DFT results

* O3-NaScO2: HSE06 hybrid DFT calculated smallest direct gap 6.55 eV
* trigonal Be11C4N2 [P3m1, no. 156]: HSE06 hybrid DFT calculated smallest direct gap 3.65 eV
* monoclinic iron trichloride [C2/m, no. 12]: r2SCAN+rVV10 calculated smallest direct gap 1.32 eV
* K2SrWO5 [C2]: r2SCAN meta-GGA calculated smallest direct gap 1.92 eV
* rhombohedral Ba2SbCl [R-3m, no. 166]: HSE06 hybrid DFT calculated smallest direct gap 1.54 eV
* tetragonal LiCuMoO4 [I-4, no. 82]: HSE06 hybrid DFT calculated smallest direct gap 3.03 eV
* orthorhombic Cs2AgAsSe4 [Fddd, no. 70]: HSE06 hybrid DFT calculated smallest direct gap 1.86 eV
* orthorhombic HgZn3Se4 [Pmm2, no. 25]: HSE06 hybrid DFT calculated smallest direct gap 1.45 eV, crystal density 6.01 g cm⁻³, decomposition energy (negative if stable) 11 meV/atom
* orthorhombic Rb2NpF6 [Cmcm, no. 63]: r2SCAN meta-GGA calculated smallest direct gap 1.61 eV
* triclinic VMoO5(OH) [P1, no. 1]: HSE06 hybrid DFT calculated smallest direct gap 3.09 eV
* monoclinic Li2Fe3MoO8 [C2, no. 5]: r2SCAN+U calculated smallest direct gap 1.23 eV
* Ba3BN3 [P4/mmm]: HSE06 hybrid DFT calculated smallest direct gap 1.42 eV
* Li2BiInS4 [P2/m]: r2SCAN meta-GGA calculated smallest direct gap 2.23 eV
* orthorhombic lead(II) carbonate [Pmmn, no. 59]: HSE06 hybrid DFT calculated smallest direct gap 5.15 eV; vs experiment: PbCO3 (Pnma): band gap = 4.4 eV
* orthorhombic Na2CoIrO4 [Imma, no. 74]: r2SCAN meta-GGA calculated smallest direct gap 1.07 eV
* orthorhombic NaBi3O4Cl2 [Amm2, no. 38]: HSE06 hybrid DFT calculated smallest direct gap 3.78 eV; vs experiment: NaBi3O4Cl2 (alloy, I4/mmm): band gap = 3.04 eV (UV-vis diffuse reflectance)
* Lu3TaO7 [R3m]: r2SCANh calculated smallest direct gap 5.17 eV, crystal density 7.91 g cm⁻³, decomposition energy (negative if stable) 164 meV/atom
* monoclinic RbBiS2 [P21/c, no. 14]: r2SCAN+rVV10 calculated smallest direct gap 2.07 eV
* Ba4Sb2O [I4mm]: HSE06 hybrid DFT calculated smallest direct gap 1.17 eV
* orthorhombic Cu2ZnGa2S5 [C2221, no. 20]: HSE06 hybrid DFT calculated smallest direct gap 2.27 eV
* hexagonal Na6ZnO4 [P63mc, no. 186]: HSE06 hybrid DFT calculated smallest direct gap 3.18 eV
* trigonal La2LuCl9 [P321, no. 150]: HSE06 hybrid DFT calculated smallest direct gap 6.50 eV, crystal density 2.60 g cm⁻³, decomposition energy (negative if stable) 52 meV/atom
* Ru2SeS3 [P21]: HSE06 hybrid DFT calculated smallest direct gap 1.77 eV
* BaAg2SiS4 [I222]: HSE06 hybrid DFT calculated smallest direct gap 2.27 eV; vs experiment: BaAg2SiS4 (I-42m): smallest direct gap = 2.7 eV (powder, diffuse reflectance)